Computed values

crystal  symmetry  case  method  remark  result  lab value
SrBiO3  R-3c, #167  -  r2SCAN  -  real part ε_1 of the complex permittivity for 633 nm light 2.2; imaginary permittivity ε″ at 633 nm 0.22  -
cubic Sc2O3  -  Sc vacancy paired with F on the O site  PBE0  the host may rearrange around F_O–v_Sc(+1)  E_bind (F_O⁺ + V_Sc⁰ -> (F_O-V_Sc)⁺, energy cost of separating the pair) 0.84 eV  -
CoNi3  Pmmn, #59  -  r2SCAN  -  net spin moment 1.03 μ_B/atom  Co0.25Ni0.75 (alloy, Fm-3m): saturation moment per atom = 0.89 μB
Ga7AlAs8  F-43m, #216  -  r²SCAN+rVV10  -  K_0 75 GPa  -
Ba2GaNbO6  Fm-3m  -  GW (G₀W₀@HSE06)  -  theoretical band gap 5.25 eV  -
cubic RbF(100)/cubic NaCl(100) stack, coincidence cell 2  -  -  r²SCAN+rVV10  -  work of separation W_sep 0.203 J/m^2; shortest distance across the interface 2.24 Å; interface dipole -0.966 eV  -
TaTiCo2Pt2Al2  P2/m, #10  m/n superlattice, m = 2, n = 2  r2SCAN  -  volume per atom 14.0 A^3/atom  -
TaTiAl6  Cmme, #67  at a pressure of 8 GPa  r2SCAN  -  a 5.313 Å; unit-cell edge length b 8.382 Å; lattice parameter c 10.62 Å; ρ 5.486 g/cm³; average nearest-neighbor distance 2.642 Å; average of the 12 shortest interatomic distances from the Ta site 2.767 Å  -
Ba(AsF6)2  P1, #1  Mo on the As site, 1a position with (x, y, z) = (0.49, 0.54, 0.26)  r²SCAN+rVV10 with HSE06 band edges  -  FWHM at 300 K of the luminescence from electron capture by a centre of charge +1 0.70 eV  -
BaPd2Bi2  P4/nmm, #129  -  r²SCAN+rVV10  -  product of resistivity and electron mean free path along the least favourable axis 71.4 ×10⁻¹⁶ Ω m²  -
TaRu  P4/mmm, #123  biaxially strained by -1% in the (100) plane  MACE-MPA-0 (machine-learned potential)  -  volume per atom 15.9 A^3/atom  unstrained TaRu (P4/mmm): volume = 15.37 Å³/atom (diffraction)
Ca3Zn2Sn4 (010)  C2/m, #12  Ca3Zn2Sn4-terminated, with Ca3Zn2Sn4 beneath  r2SCAN  -  γ_surf 0.75 J/m^2  -